First-principles data

Formula; Space group; System; Method; Remark; Calculated energy gap [eV]; experiment
NaGaS₂; P3̄m1; -; WC+SOC; -; 1.5; -
CoSb₃; Im3̄; -; HSE06; -; 0.7; band gap 0.04 eV (skutterudite, p-type, low-temperature quantum oscillations, Shubnikov-de Haas)
La₄GeS₃; R3̄m; -; HSE06; -; 0.0; -
Co₂Ge; -; (100) slab, about 7 Å thick, with nickel in place of the outermost cobalt; HSE06; -; 0.0; -
Au2Sn3In; P-6m2; -; r2SCAN+SOC; -; 0.0; -
Ga4Al2N3As3; R3; -; HSE06; -; 0.0; -
Bi2CoTe5; P1; -; r2SCAN+rVV10; -; 0.0; -
Cu₃SbS₄; P4̄3m; -; r2SCAN; -; 0.0; Cu3SbS4 (famatinite, I-42m): band gap 0.74 eV (298 K)
Bi₆Ti₃TeO₁₈; P1; -; HSE06; -; 3.8; -
K₂SrCeF₈; I4̄m2; -; HSE06; -; 4.7; -
Mg₄Pd₇Ga₆; Im3̄m; -; HSE06; -; 0.0; -
rucklidgeite (PbBi₂Te₄); -; -; DD-r2SCANH; -; 1.0; band gap 0.23 eV (an indirect gap, at 17 K, by angle-resolved photoemission, on a single crystal)
Li3GaAs2; Ibam; -; HSE06; -; 0.6; -
MoP₂; C2/m; -; OFR2; -; 0.0; MoP2 (orthorhombic Cmc21): band gap 0 eV (metallic, no gap)
ScSe₅; Cmcm; -; HSE06; -; 0.0; -
CaTaF₇; P2₁/m; -; HSE06; -; 7.8; -
PrLuSe₃; Cmcm; r2SCAN+rVV10 optimized structure; r2SCAN0; 4f levels left out; 2.0; band gap 1.56 eV (powder, diffuse reflectance)
Hf₄TiN₄; I4/m; -; HSE06; -; 0.0; -
BeCd₂Se₃; Cc; -; DD-r2SCANH; -; 2.7; -
NiPd6Pt2; C2/m; -; HSE06; -; 0.0; -
Pt2HfO6; Cmmm; -; r2SCAN; -; 0.5; -
TiMo2NiP4; P-3m1; -; r2SCAN; -; 0.0; -
CaMg₈Zn₄; I4/mmm; -; r2SCAN; -; 0.0; -
RbLiNbBr6; P-31c; -; HSE06; -; 1.6; -